DFT results

Crystal  Symmetry  Case  experiment  Functional  Remark  Result
MnAu₂Ga intermetallic  Fm3̄m  -  -  OFR2  -  average DOS within approximately ±0.2 eV of the Fermi level 0.398 states/eV per atom; mean Fermi speed 8.241 10⁵ m/s; spin polarisation of the electronic states near the Fermi level -22.97 %; largest atomic spin magnetic moment 3.909 Bohr magnetons
Cu₂SrSiS₄  I222  -  Cu2SrSiS4 (P31): smallest direct gap = 3.4 eV (powder, diffuse reflectance); Cu2SrSiS4 (trigonal): band gap = 3.04 eV  HSE06  -  theoretical direct gap Eg^dir 1.90 eV; theoretical Eg^SOC 1.89 eV
yttrium chromium nitride (Y₂CrN₄)  P2₁/m  electrons as charge carriers  -  r²SCAN+SOC  -  Seebeck coefficient at 600 K and a carrier concentration of 1e+18 cm⁻³ -667 μV K⁻¹; Seebeck coefficient at 600 K and a carrier concentration of 1e+19 cm⁻³ -469 μV K⁻¹; Seebeck coefficient at 600 K and a carrier concentration of 1e+20 cm⁻³ -273 μV K⁻¹; Seebeck coefficient at 600 K and a carrier concentration of 1e+21 cm⁻³ -96 μV K⁻¹
film of Pd₃P on 4H-SiC(0001̄)  -  -  -  r²SCAN with HSE06 band edges  this method failed its lab check  n-type barrier height 1.07 eV; p-type barrier height 2.07 eV
SrAs2O6  P-31m  -  -  r2SCAN  -  shear modulus of elasticity 66 GPa; Young's modulus of elasticity 168 GPa
Cu$_{x}$Ag$_{1-x}$GaTe$_{2}$ (x = 0.75)  I$\bar{4}$2d, tetragonal  random mixed crystal  -  HSE06  -  theoretical Eg^SOC 1.14 eV; theoretical bowing constant of the band gap 0.21 eV
Ca₃Rh₂Au intermetallic  P4/mmm  -  -  r2SCAN  -  EFG tensor eigenvalue Vzz for Rh 2.26 ×10²¹ V/m²; electric field gradient asymmetry η at the rhodium nucleus 0.00
titanium oxide (Ti₃O₂)  R3̄c  -  -  r2SCAN  -  shear modulus of elasticity 120 GPa; Young's modulus of elasticity 304 GPa; Poisson's ratio 0.27; D_calc 5.25 g/cc; bulk modulus of elasticity 216 GPa; universal anisotropy 0.30
thulium ruthenium germanide (TmRuGe)  Pnma  -  -  r2SCAN  -  intensity reflection coefficient at 450 nm 45 %; intensity reflection coefficient at 550 nm 47 %; intensity reflection coefficient at 633 nm 49 %; intensity reflection coefficient at 650 nm 51 %
C₇H₅N₃OS  P2₁/c  -  -  r²SCAN+rVV10  -  theoretical energy gap 2.61 eV
Ba2Ag2ThSe5  C2/m  at 300 K  -  r²SCAN+rVV10  -  median phonon mean free path for heat conduction 22 nm; median group velocity of heat-carrying phonons 1.5 km s⁻¹; median lifetime of heat-carrying phonons 13 ps
Ti₄N₂O₅  I4cm  -  -  AM05  -  theoretical energy gap 1.42 eV
zinc manganese chromium telluride (ZnMnCr₄Te₈)  F4̄3m  -  -  r²SCAN+rVV10  -  EFG tensor eigenvalue Vzz for Zn 0.00 ×10²¹ V/m²; EFG tensor eigenvalue Vzz for Mn 0.00 ×10²¹ V/m²; EFG tensor eigenvalue Vzz for Cr -1.08 ×10²¹ V/m²; electric field gradient asymmetry η at the chromium nucleus 0.00; unsigned quadrupole coupling constant (QCC) of Cr 3.91 MHz; highest NQR transition frequency for Cr 1.95 MHz
Sr3NiIn3Ge2  P-62m  -  -  r2SCAN  -  Fermi-level density of states 0.37 per eV per atom
ScNi₄Zn₈ intermetallic  I4/mmm  -  -  r2SCAN  -  shear modulus of elasticity 57.3 GPa; Young's modulus of elasticity 150 GPa; Poisson's ratio 0.31; D_calc 7.69 g/cc; bulk modulus of elasticity 129 GPa; universal anisotropy 0.97
AlN  P42/mnm  +3% uniaxial strain along [110], other dimensions held  -  PBEsol  -  E_strained − E_unstrained 9.816 meV per atom; uniaxial tensile stress (negative in compression) 9.581 GPa